First-principles data

Within r2SCAN meta-GGA, potassium chlorate(V) in Pnma (remark: without LO-TO splitting) is found to have a highest zone-center phonon of 1006 cm⁻¹. In experiments on KClO3 (P21/m), the highest zone-centre phonon is 982 cm⁻¹ (Raman).